Computed values

Within r²SCAN+rVV10, La4As3F (Cmmm) is found to have an average interband ε₂ between 800 and 2500 nm of 7.7.
Within r²SCAN+U, brannerite-type copper(II) metavanadate (C2/m) is found to have a Néel temperature of 10 K, a mean-field critical temperature of 14 K, a Curie-Weiss temperature θCW of -5.3 K, a width of the magnon spectrum of 10 meV, a maximum spin wave speed c_max of 4.2 km/s and a minimum spin-wave velocity of 1.7 km/s. As measured, CuV2O6 (P-1) has a Néel temperature of 22.6 K (for Cu, of the Cu moments, by nuclear magnetic resonance, on a powder).
tetragonal Cu2PdSiS4 (I-42m) was studied in r2SCAN, where its ħω_p equals 1.88 eV, its root-mean-square Fermi velocity equals 2.32 ×10⁵ m/s, its λ × ρ0 equals 37.1 ×10⁻¹⁶ Ω m², its ħω_p,min equals 1.50 eV, its ωp,max equals 2.04 eV and its resistivity–mean free path product along the best axis equals 32.4 ×10⁻¹⁶ Ω m².
hexagonal indium sesquitelluride (In2Te3) (P61) was studied in r²SCAN+rVV10, where its first-neighbor distance r(In–Te) equals 2.76 Å.
Within r²SCAN+rVV10, La5SbTe4 (I4/mmm) is found to have a CIE L* of 53, an a* (CIELAB colour) of 2, a CIE b* of -1 and a colour coordinate C* (CIELAB) of 2.
A Zn vacancy defect (Vac_{Zn}) in orthorhombic Zn2BeO3 (Imm2) (optimal growth conditions for forming the defect) was studied in r²SCAN with HSE06 band edges, where its energy of defect formation with the Fermi level at the gap centre equals 2.99 eV.
Within r²SCAN+rVV10 with HSE06 band edges, 1L MoSSe (S side down) on a Pd (110) electrode (remark: this method failed a lab check: a barrier's change between two contacts, against spectra) is found to have an n-type SBH of 0.781 eV and a p-type SBH of 1.17 eV.
Within r²SCAN+rVV10 shifted to the HSE06 gap, triclinic BaSbS2F (P-1) is found to have a RI (long-wavelength limit) of 2.34, a high-frequency dielectric constant of 5.46, a refractive index n (λ = 589 nm) of 2.53, a long-wavelength birefringence of 0.230, an optical birefringence at 589 nm of 0.339 and a direct optical absorption onset E_onset at 1 μm⁻¹ of 2.67 eV.
Cr2B (C2/m) was studied in r2SCAN, where its free-carrier plasma energy without interband screening equals 3.78 eV, its unscreened plasma energy (minimum over polarisation directions) equals 3.28 eV, its total solar absorptance of an opaque surface equals 39 %, its luminous transmittance T_lum for a 10 nm thin film equals 13 %, its hyperbolic window width equals 0.00 eV and its average interband ε₂ between 800 and 2500 nm equals 48.
Within r2SCAN, CsCl-type GdCd (Pm-3m) is found to have a free-carrier plasma energy without interband screening of 4.08 eV, a lowest volume plasmon energy Ep of 10.14 eV, a −ε1/ε2 at 633 nm of 0.23, a total solar absorptance of an opaque surface of 44 %, a luminous transmittance T_lum for a 10 nm thin film of 32 % and an average interband ε₂ between 800 and 2500 nm of 28.
Within r²SCAN+rVV10 with HSE06 band edges, a cubic BeSe (110)/tetragonal BaTiO3 (100) junction, fit 2 is found to have a VBO (film − the substrate) of 1.96 eV and a CBO (film − the substrate) of 2.01 eV.
Within r2SCAN, orthorhombic aluminum orthoniobate (AlNbO4) (Pbcn) (evaluated at temperature T = 600 K) is found to have a median mean free path of heat carriers of 3.7 nm, a thermal-conductivity-weighted median phonon group velocity of 3.6 km/s and a median lifetime of the phonons responsible for heat conduction of 1.0 ps.
Cu2TeS3 (Cc) was studied in r2SCAN, where its powder SHG coefficient equals 93.0 pm/V, its d_max for E(2ω) ∥ E(ω) equals 196 pm/V and its Miller's ratio equals 0.077 pm/V.
Within AM05, monoclinic Mg2Zn5S5Se2 (Cm) is found to have a calculated E_gap of 1.96 eV.
Within r2SCAN, tetragonal BaAgInSn2 (I4mm) is found to have a bulk elastic modulus of 49 GPa.
tetragonal Mg2AuIn (P4/mmm) was studied in PBEsol (remark: doubtful), where its in-plane ρ0 × λ (⊥ c) equals 9.000 10⁻¹⁶ Ω m².